Promethium (Pm)
First ionization energy: 5.58 eV

Antimony (Sb)
First ionization energy: 8.61 eV

Neptunium (Np)
First ionization energy: 6.27 eV

Platinum (Pt)
First ionization energy: 8.96 eV